Calculated properties

LDA gives wurtzite BP a theoretical direct band gap of 2.728 eV. In experiments on BP (F-43m), the smallest direct gap is 4.25 eV (film, photo- and electroreflectance).

r2SCAN+rVV10 predicts that Rb<sub>5</sub>S<sub>2</sub>Cl (No. 19) has a mass density of 3.15 g/cm³, a ΔE vs. competing phases of 26 meV per atom and an E<sub>coh</sub> of 2.92 eV atom⁻¹.

r2SCAN+rVV10 predicts that TlInBr<sub>2</sub> (No. 225) (remark: without LO-TO splitting) has a highest phonon wavenumber at q = 0 (without LO–TO splitting) of 95 cm^-1.

r2SCAN gives YFe<sub>4</sub>Ge<sub>2</sub> (No. 136) a mass density of 7.15 g/cm³, a ΔE vs. competing phases of 65 meV per atom, an E<sub>coh</sub> of 4.64 eV atom⁻¹ and an electronic DOS g(E<sub>F</sub>) of 0.50 per eV per atom.